Calculated properties

strontium calcium telluride (Sr3CaTe4) [Cmmm, no. 65] was studied in r²SCAN+rVV10, where its energy above the ground-state hull equals 8 meV/atom, its cohesive energy of the solid equals 4.26 eV/atom, its ρ equals 4.72 g/cm³ and its SOC-corrected formation energy equals -1.995 eV/atom.
Within r²SCAN+U, NiRhF4 [P-1] is found to have an energy above the ground-state hull of 149 meV/atom and a ρ of 5.66 g/cm³.
terbium selenide (Tb2Se3) [Pnma, no. 62] was studied in r²SCAN (remark: 4f levels left out), where its energy above the ground-state hull equals 13 meV/atom and its ρ equals 7.45 g/cm³.
sodium erbium yttrium sulfide (Na2ErYS4) [P2/m, no. 10] was studied in r²SCAN (remark: 4f levels left out), where its energy above the ground-state hull equals 0.0 meV/atom and its ρ equals 3.99 g/cm³.
Within r²SCAN+U+rVV10, (NH4)2Co(H2P2O7)2·2H2O [P-1, no. 2] is found to have an energy above the ground-state hull of 1 meV/atom and a ρ of 2.26 g/cm³.
Within r²SCAN, K3Ag2O4 [Cmcm] is found to have an energy above the ground-state hull of 0.0 meV/atom, a cohesive energy of the solid of 3.10 eV/atom and a ρ of 3.92 g/cm³.
potassium protactinium uranium telluride (K4Pa3UTe8) [R-3m, no. 166] was studied in r²SCAN+rVV10, where its energy above the ground-state hull equals 8 meV/atom, its cohesive energy of the solid equals 4.32 eV/atom, its ρ equals 6.17 g/cm³ and its SOC-corrected formation energy equals -1.160 eV/atom.
Within r²SCAN+rVV10, Cs6OBr3 [R-3c, no. 167] is found to have an energy above the ground-state hull of 15 meV/atom, a cohesive energy of the solid of 2.79 eV/atom and a ρ of 3.88 g/cm³.
Within r²SCAN+U, nickel scandium fluoride (NiScF6) [R-3, no. 148] is found to have an energy above the ground-state hull of 31 meV/atom and a ρ of 3.48 g/cm³.
Cs2MnGeCl6 [Fm-3m, no. 225] was studied in r²SCAN+U+rVV10, where its energy above the ground-state hull equals 21 meV/atom and its ρ equals 3.64 g/cm³.
Within r²SCAN+rVV10, potassium zinc chloride (KZn2Cl5) [P2_1/m, no. 11] is found to have an energy above the ground-state hull of 36 meV/atom, a cohesive energy of the solid of 2.98 eV/atom and a ρ of 2.48 g/cm³.
Within r²SCAN+U, francium barium cobalt fluoride (FrBa2Co2F9) [R3m, no. 160] is found to have an energy above the ground-state hull of 24 meV/atom, a ρ of 6.00 g/cm³ and a SOC-corrected formation energy of -3.219 eV/atom.
Pm2Be2GeO7 [P-42_1m, no. 113] was studied in r²SCAN (remark: 4f levels left out), where its energy above the ground-state hull equals 0.0 meV/atom and its ρ equals 5.91 g/cm³.
Within r²SCAN+rVV10, Tl2TeS3 [Pnma, no. 62] is found to have an energy above the ground-state hull of 0.0 meV/atom, a cohesive energy of the solid of 3.02 eV/atom, a ρ of 6.44 g/cm³ and a SOC-corrected formation energy of -0.229 eV/atom.
Within r²SCAN+rVV10, bismuth copper uranium sulfide (Bi2CuUS6) [R3, no. 146] is found to have an energy above the ground-state hull of 83 meV/atom, a cohesive energy of the solid of 4.13 eV/atom, a ρ of 6.09 g/cm³ and a SOC-corrected formation energy of -0.699 eV/atom.
Within r²SCAN, rubidium sodium zinc fluoride (Rb3Na3ZnF8) [R-3m, no. 166] is found to have an energy above the ground-state hull of 77 meV/atom, a cohesive energy of the solid of 3.75 eV/atom and a ρ of 3.56 g/cm³.
BaMnO2Se [Cmcm, no. 63] was studied in r²SCAN, where its energy above the ground-state hull equals 99 meV/atom, its cohesive energy of the solid equals 4.81 eV/atom and its ρ equals 4.87 g/cm³.
Within r²SCAN, BaPtV2O8 [P-3] is found to have an energy above the ground-state hull of 12 meV/atom, a cohesive energy of the solid of 5.59 eV/atom, a ρ of 5.39 g/cm³ and a SOC-corrected formation energy of -2.286 eV/atom.
Cu3Ga3Te4Se2 [Cc] was studied in r²SCAN+rVV10, where its energy above the ground-state hull equals 17 meV/atom, its cohesive energy of the solid equals 3.46 eV/atom, its ρ equals 5.90 g/cm³ and its SOC-corrected formation energy equals -0.377 eV/atom.
Within r²SCAN+rVV10, rubidium lithium barium bromide (Rb2LiBaBr5) [Cmc2_1, no. 36] is found to have an energy above the ground-state hull of 40 meV/atom, a cohesive energy of the solid of 3.52 eV/atom and a ρ of 3.79 g/cm³.
La(OH)2I [P21/m] was studied in r²SCAN, where its energy above the ground-state hull equals 0.0 meV/atom, its cohesive energy of the solid equals 4.67 eV/atom, its ρ equals 5.25 g/cm³ and its SOC-corrected formation energy equals -2.080 eV/atom.
Within r²SCAN+rVV10, (NH4)2PtCl6 [Fm-3m, no. 225] is found to have an energy above the ground-state hull of 5 meV/atom, a cohesive energy of the solid of 3.24 eV/atom, a ρ of 3.21 g/cm³ and a SOC-corrected formation energy of -0.753 eV/atom. Experimentally, (NH4)2PtCl6 (Fm-3m) has a density of 3065 kg/m³ (293 K) and a formation enthalpy of -984 kJ/mol (cubic).
Within r²SCAN+rVV10, NaScGe2Cl8 [P-1, no. 2] is found to have an energy above the ground-state hull of 41 meV/atom, a cohesive energy of the solid of 3.63 eV/atom and a ρ of 2.68 g/cm³.
RbGa(NH2)4 [P4/n, no. 85] was studied in r²SCAN+rVV10, where its energy above the ground-state hull equals 0.0 meV/atom, its cohesive energy of the solid equals 3.43 eV/atom and its ρ equals 2.79 g/cm³.
Within r²SCAN, GaAl3As4 [P-43m] is found to have an energy above the ground-state hull of 3 meV/atom, a cohesive energy of the solid of 3.72 eV/atom and a ρ of 4.09 g/cm³.
Within r²SCAN, Rb3LaSb2O8 [P-3m1, no. 164] is found to have an energy above the ground-state hull of 59 meV/atom, a cohesive energy of the solid of 4.46 eV/atom, a ρ of 4.62 g/cm³ and a SOC-corrected formation energy of -2.032 eV/atom.
Ce5C6Br3 [C2/m, no. 12] was studied in r²SCAN (remark: One structure of this formula that might lie lower, Ce5C6Br3 (from the Materials Project, a second form in space group C2/m, with 28 atoms in its primitive cell), went uncalculated, so the energy above the hull may be too low), where its energy above the ground-state hull equals 25 meV/atom.
Cd2ZrF8·6H2O [C2/c] was studied in r²SCAN+rVV10, where its energy above the ground-state hull equals 0.0 meV/atom, its cohesive energy of the solid equals 4.01 eV/atom and its ρ equals 3.52 g/cm³. Experimentally, Cd2ZrF8·6H2O (C2/c) has a density of 3.3 g/cm³.
Within r²SCAN+U, Cu2UO2(AsO4)2 [C2/m] is found to have an energy above the ground-state hull of 0.0 meV/atom, a ρ of 5.31 g/cm³ and a SOC-corrected formation energy of -1.810 eV/atom.
Within r²SCAN, zinc platinum plutonium oxide (ZnPtPuO6) [P-31c, no. 163] is found to have an energy above the ground-state hull of 117 meV/atom, a cohesive energy of the solid of 4.71 eV/atom, a ρ of 9.34 g/cm³ and a SOC-corrected formation energy of -1.707 eV/atom.
Within r²SCAN+rVV10, KSbS3 [P21] is found to have an energy above the ground-state hull of 55 meV/atom, a cohesive energy of the solid of 3.23 eV/atom, a ρ of 3.04 g/cm³ and a SOC-corrected formation energy of -0.637 eV/atom.
lithium copper fluoride (Li6CuF8) [I4/mmm, no. 139] was studied in r²SCAN+U, where its energy above the ground-state hull equals 39 meV/atom and its ρ equals 3.16 g/cm³.